Simulation summary

CoFe7 in Fm-3m; PBEsol+DMFT; linear specific heat coefficient γ: 61.672 mJ/(mol K²)
AlCo5Ga4 in P4/mmm, (101) surface, t_film = 5.6 Å; PBEsol+DMFT; linear specific heat coefficient γ: 56.11 mJ/(mol K²)
HfZrIr2Co2In2 in P-4m2; PBEsol+DMFT; linear specific heat coefficient γ: 46.288 mJ/(mol K²)
Co15Cr2Sc2 in R-3m; r2SCAN meta-GGA; ΔE_hull: 64 meV per atom; E_coh: 4.55 eV per atom; N(EF): 0.88 per eV per atom; band-structure Sommerfeld coefficient γ_band: 39.5 mJ/(mol K²); theoretical density: 7.63 g/cm3
Ti3Al in P63/mmc; r2SCAN meta-GGA; heat capacity at constant pressure (T = 300 K): 92.8 J/(mol K); specific heat capacity at 300 K: 0.543 kJ/(kg K); molar electronic heat capacity Ce: 2.0 J/(mol K)
C3Ta4 in R3m; r2SCAN meta-GGA; ΔE_hull: 59 meV per atom; E_coh: 8.47 eV per atom; N(EF): 0.19 per eV per atom; band-structure Sommerfeld coefficient γ_band: 3.08 mJ/(mol K²); theoretical density: 14.67 g/cm3; ΔHf (incl. SOC): -0.659 eV per atom
ZrTaNb in Cm; PBEsol+DMFT; linear specific heat coefficient γ: 9.783 mJ/(mol K²)
Al5CaPdRh in Imm2; r2SCAN meta-GGA; ΔE_hull: 77 meV per atom; E_coh: 4.38 eV per atom; N(EF): 0.43 per eV per atom; band-structure Sommerfeld coefficient γ_band: 8.00 mJ/(mol K²); theoretical density: 4.43 g/cm3
PdSe in P42/mmc; r2SCAN meta-GGA; ΔE_hull: 34 meV per atom; E_coh: 3.67 eV per atom; N(EF): 0.19 per eV per atom; band-structure Sommerfeld coefficient γ_band: 0.92 mJ/(mol K²); theoretical density: 7.04 g/cm3 [measured: PdSe (P42/m): density = 7.8 g/cm³]
CuGdLaO6Ti in P21; a learned potential, harmonic, at constant volume, without any electrons' part, on a structure that the potential relaxed and DFT didn't; harmonic heat capacity at 298 K by a learned potential: 199 J/(mol K)
NiS in Fm-3m; DFT (PBEsol); direction-averaged CLTE at 300 K: 14.16 ppm/°C; Grüneisen γ(300 K): 2.144; Cp (300 K): 48.76 J/(mol K); S_298.15: 63.46 J/(mol K) [measured: NiS (R3m): linear thermal expansion coefficient = 14.5 10⁻⁶/K (295 K); NiS (millerite, R3m): standard entropy = 53 J/(mol K) (298.15 K); NiS (phase not stated): heat capacity = 47.1 J/(mol K) (298.15 K)]
AsCuRa in P63/mmc; r2SCAN+rVV10; ΔE_hull: 0.0 meV per atom; E_coh: 3.74 eV per atom; N(EF): 0.07 per eV per atom; band-structure Sommerfeld coefficient γ_band: 0.45 mJ/(mol K²); theoretical density: 7.68 g/cm3; ΔHf (incl. SOC): -0.787 eV per atom